DFT results

At the r2SCAN meta-GGA level, Na3LiZr2Se6 [C2/m] shows a C46 of 5.0 GPa.

According to r2SCAN+rVV10, VK4S4 [P42/nmc, #137] has a calculated direct band gap of 0.41 eV.

According to HSE06 + spin-orbit coupling, n-type carriers in CdSr2As2 [Cmc21, #36] has a S (600 K, doping 1e+18 cm⁻³) of -331 uV/K, a S (600 K, doping 1e+19 cm⁻³) of -153 uV/K and a S (600 K, doping 1e+20 cm⁻³) of -60 uV/K.

At the DFT (PBE) level, Sn2ZnNa2S6 [Fdd2, #43] shows a lattice constant a of 13.162 Å, a lattice parameter b of 24.016 Å and a c of 7.414 Å. Measurements on it find a = 12.951, b = 23.58, c = 7.285 Å (293 K, diffraction, on the paper's own axes).

At the r2SCAN+rVV10 level, C20H14F4O4 [P-1, #2] shows an E above hull of 294 meV per atom, an E_coh of 5.18 eV/atom and a ρ of 1.61 g/cm^3.

At the r2SCAN meta-GGA level, Nb2Hf3B6 [Cmmm, #65] shows an electric field gradient Vzz at Nb of -4.95 ×10²¹ V/m², an asymmetry parameter η of the Nb EFG tensor of 0.66, a magnitude of CQ(Nb) of 38.3 MHz and a maximum niobium nuclear quadrupole resonance (NQR) frequency of 6.15 MHz.

According to r2SCAN+rVV10, TeOBr2I2 [C2/m, #12] (at the lattice parameters of WOBr2I2) has a min. optical phonon freq. at Γ (imag. as negative) of 26.19 cm⁻¹.

According to HSE06+D3, zinc polonide [F-43m, #216] has an average volume per atom of 30 Å³ per atom. When ZnPo (F-43m) is measured, the volume is 31.39 Å³/atom (diffraction).